Simulation summary

Formula & Space group & measured & Theory & Volume [Å³ per atom] \\
\hline
Dy$_{2}$MgSi$_{2}$ & P4/mbm & volume = 21.36 Å³/atom (diffraction) & DFT (r2SCAN) & 21.6 \\
CaAl$_{2}$P$_{2}$ & P6$_{3}$/mmc & - & DFT (r2SCAN) & 21.3 \\